Calculated properties

barium selenide (Ba₂Se₃) [P-1], (010) facet, 9.8 Å thick | HSE06 | calculated smallest valence-to-conduction band gap at the same k-point 2.850 eV
Ga2AlP2As [Cm] | HSE06 | calculated smallest valence-to-conduction band gap at the same k-point 2.382 eV
cesium gold copper arsenide (Cs₄AuCuAs₂) [C2/m] | LDA | calculated smallest valence-to-conduction band gap at the same k-point 0.894 eV
calcium copper oxide (CaCu₂O₂) [I4₁/amd] | HSE06 | calculated smallest valence-to-conduction band gap at the same k-point 2.849 eV
Ga₅NPAs₃ [Cm] | HSE06 | calculated smallest valence-to-conduction band gap at the same k-point 0.698 eV
Au2HPS4 [P1] | LDA | calculated smallest valence-to-conduction band gap at the same k-point 1.699 eV
Ga₂InTe₂Se [Cm], -3% (001) biaxial strain | HSE06+D3(BJ) | calculated smallest valence-to-conduction band gap at the same k-point 1.938 eV
Ga2AlB2N5 [Imm2], at 2 GPa | HSE06 | calculated smallest valence-to-conduction band gap at the same k-point 4.210 eV
beta-HfNBr [R-3m] | DD-r2SCANH+SOC | calculated smallest valence-to-conduction band gap at the same k-point 4.030 eV
HfSn2S6 [C2/m] | GLLB-SC | calculated smallest valence-to-conduction band gap at the same k-point 2.121 eV
S₂As₂O₉ [P2₁/c] | LDA | calculated smallest valence-to-conduction band gap at the same k-point 4.351 eV
In₂CdGeO₆ [R-3] | HSE06 | calculated smallest valence-to-conduction band gap at the same k-point 2.690 eV | reciprocal of the direction-averaged inverse hole effective mass 1.531 m_e
silver mercury gallium sulfide (AgHg₂GaS₄) [I-42m], +1% (001) biaxial strain | HSE06 | calculated smallest valence-to-conduction band gap at the same k-point 1.169 eV | ΔE vs. the undeformed cell 0.800 meV/atom | avg. in-plane stress (+ = tension) 0.534 GPa
Si₂C₃ [I-4m2], at p = 5 GPa | DD-r2SCANH | calculated smallest valence-to-conduction band gap at the same k-point 2.818 eV
Cu2CdGeSSe3 [Cm], at 1 GPa | LAK | calculated smallest valence-to-conduction band gap at the same k-point 0.643 eV
C₂₀H₂₀S₂ [P-1], at p = 1 GPa | r2SCAN0 | calculated smallest valence-to-conduction band gap at the same k-point 4.180 eV
anti-Ruddlesden-Popper Ca₄Sb₂O [I4/mmm] | PBEsol+D3(BJ) | calculated smallest valence-to-conduction band gap at the same k-point 1.111 eV
rubidium silver rhodium fluoride (RbAg₂RhF₆) [R-3] | r2SCANh | calculated smallest valence-to-conduction band gap at the same k-point 3.428 eV
ordered Mg₀.₄Cd₀.₄Hg₀.₂Te [Cm] | PBE0-1/3 | calculated smallest valence-to-conduction band gap at the same k-point 2.811 eV
lithium aluminum selenide [I-42d], -2.4% [100] uniaxial strain, lateral dimensions fixed | HSE06 | calculated smallest valence-to-conduction band gap at the same k-point 3.958 eV | reciprocal of the direction-averaged inverse hole effective mass 0.567 m_e | ΔE vs. the undeformed cell 2.586 meV/atom | uniaxial stress (tension positive) -1.464 GPa; vs lab value: unstrained LiAlSe2 (Pna21): band gap = 3.6 eV (powder, optical band gap)
ZnBe₃SeTe₃ [Pm], -1% (100) biaxial strain | r2SCAN | calculated smallest valence-to-conduction band gap at the same k-point 1.890 eV
ordered Mg₀.₂Cd₀.₂Zn₀.₆O [R3m] | HISS+SOC | calculated smallest valence-to-conduction band gap at the same k-point 2.803 eV
K2NiF4-type Rb2ZnF4 [I4/mmm] | DD-PBE0 | calculated smallest valence-to-conduction band gap at the same k-point 10.72 eV
Ag2B2TeS2Se [C2], +2.4% biaxial strain in the (001) plane | RS-DDH | calculated smallest valence-to-conduction band gap at the same k-point 2.214 eV